Within r2SCAN, HfZr$_{12}$Bi$_{3}$ (Pmmm) is found to have a bare intraband plasma frequency ħω_p of 2.47 eV, a lowest bare plasma energy over all polarisations of 1.84 eV, a lowest plasmon energy ħω_pl of 16.84 eV, a localized surface plasmon resonance quality factor −ε$_{1}$/ε$_{2}$ at 633 nm of 0.14, a solar absorptivity of the opaque material of 39 % and a fraction of daylight transmitted by a 10-nm-thick film of 22 %.
Within r2SCAN, BaLaAu2 (P4/mmm) is found to have a bare intraband plasma frequency ħω_p of 4.54 eV, a lowest bare plasma energy over all polarisations of 4.22 eV, a lowest plasmon energy ħω_pl of 9.96 eV, a localized surface plasmon resonance quality factor −ε$_{1}$/ε$_{2}$ at 633 nm of 0.49, a solar absorptivity of the opaque material of 42 % and a fraction of daylight transmitted by a 10-nm-thick film of 51 %.
ZrAgAu$_{2}$ (Pmmn) was studied in r2SCAN, where its bare intraband plasma frequency ħω_p equals 4.54 eV, its lowest bare plasma energy over all polarisations equals 3.83 eV, its lowest plasmon energy ħω_pl equals 11.37 eV, its localized surface plasmon resonance quality factor −ε$_{1}$/ε$_{2}$ at 633 nm equals 0.06, its solar absorptivity of the opaque material equals 42 % and its fraction of daylight transmitted by a 10-nm-thick film equals 26 %.
Within r2SCAN, Sc$_{3}$NiPt$_{2}$ (P4/mmm) is found to have a bare intraband plasma frequency ħω_p of 6.73 eV, a lowest bare plasma energy over all polarisations of 6.52 eV, a lowest plasmon energy ħω_pl of 12.35 eV, a localized surface plasmon resonance quality factor −ε$_{1}$/ε$_{2}$ at 633 nm of 0.71, a solar absorptivity of the opaque material of 37 % and a fraction of daylight transmitted by a 10-nm-thick film of 53 %.
YMgAu$_{2}$ (P4/mmm) was studied in r2SCAN, where its bare intraband plasma frequency ħω_p equals 6.52 eV, its lowest plasmon energy ħω_pl equals 11.74 eV, its localized surface plasmon resonance quality factor −ε$_{1}$/ε$_{2}$ at 633 nm equals 1.5, its solar absorptivity of the opaque material equals 27 %, its fraction of daylight transmitted by a 10-nm-thick film equals 44 % and its energy width ΔE of the hyperbolic window equals 0.00 eV.
Ba$_{2}$IrPtGe (P4/nmm) was studied in r2SCAN, where its bare intraband plasma frequency ħω_p equals 2.23 eV, its lowest bare plasma energy over all polarisations equals 1.16 eV, its lowest plasmon energy ħω_pl equals 11.60 eV, its solar absorptivity of the opaque material equals 60 %, its fraction of daylight transmitted by a 10-nm-thick film equals 40 % and its energy width ΔE of the hyperbolic window equals 0.00 eV.
Within r2SCAN, La$_{3}$Al$_{2}$Si$_{2}$ (C2/m) is found to have a bare intraband plasma frequency ħω_p of 2.57 eV, a lowest bare plasma energy over all polarisations of 2.30 eV, a lowest plasmon energy ħω_pl of 13.02 eV, a solar absorptivity of the opaque material of 47 %, a fraction of daylight transmitted by a 10-nm-thick film of 24 % and an energy width ΔE of the hyperbolic window of 0.00 eV.
CrCo$_{2}$Ni$_{9}$ (P4/mmm) was studied in r2SCAN, where its bare intraband plasma frequency ħω_p equals 4.35 eV, its lowest bare plasma energy over all polarisations equals 3.62 eV, its lowest plasmon energy ħω_pl equals 11.58 eV, its localized surface plasmon resonance quality factor −ε$_{1}$/ε$_{2}$ at 633 nm equals 0.49, its solar absorptivity of the opaque material equals 30 % and its fraction of daylight transmitted by a 10-nm-thick film equals 17 %.
Within r2SCAN, CaMgZn$_{11}$ (C2/m) is found to have a bare intraband plasma frequency ħω_p of 5.83 eV, a lowest bare plasma energy over all polarisations of 5.19 eV, a lowest plasmon energy ħω_pl of 11.63 eV, a localized surface plasmon resonance quality factor −ε$_{1}$/ε$_{2}$ at 633 nm of 0.78, a solar absorptivity of the opaque material of 23 % and a fraction of daylight transmitted by a 10-nm-thick film of 13 %.
Within r2SCAN, LaCoBN (P4/nmm) is found to have a bare intraband plasma frequency ħω_p of 2.65 eV, a lowest bare plasma energy over all polarisations of 2.56 eV, a lowest plasmon energy ħω_pl of 12.63 eV, a solar absorptivity of the opaque material of 55 %, a fraction of daylight transmitted by a 10-nm-thick film of 30 % and an energy width ΔE of the hyperbolic window of 0.00 eV.
Within r2SCAN, Mn$_{2}$Rh$_{6}$B (Fm$\bar{3}$m) is found to have a bare intraband plasma frequency ħω_p of 4.06 eV, a localized surface plasmon resonance quality factor −ε$_{1}$/ε$_{2}$ at 633 nm of 0.56, a solar absorptivity of the opaque material of 29 %, a fraction of daylight transmitted by a 10-nm-thick film of 22 % and a mean interband ε″ (800–2500 nm) of 69.
TaS$_{2}$ (tantalum(IV) sulfide) (R$\bar{3}$m) was studied in r2SCAN+rVV10, where its bare intraband plasma frequency ħω_p equals 4.68 eV, its lowest bare plasma energy over all polarisations equals 1.40 eV, its lowest plasmon energy ħω_pl equals 21.69 eV, its localized surface plasmon resonance quality factor −ε$_{1}$/ε$_{2}$ at 633 nm equals 0.15 and its solar absorptivity of the opaque material equals 55 %. As measured, TaS2 (P63/mmc) has a plasma energy of 2.98 eV (roughly, in the basal plane, from the integrated optical conductivity, on a single crystal).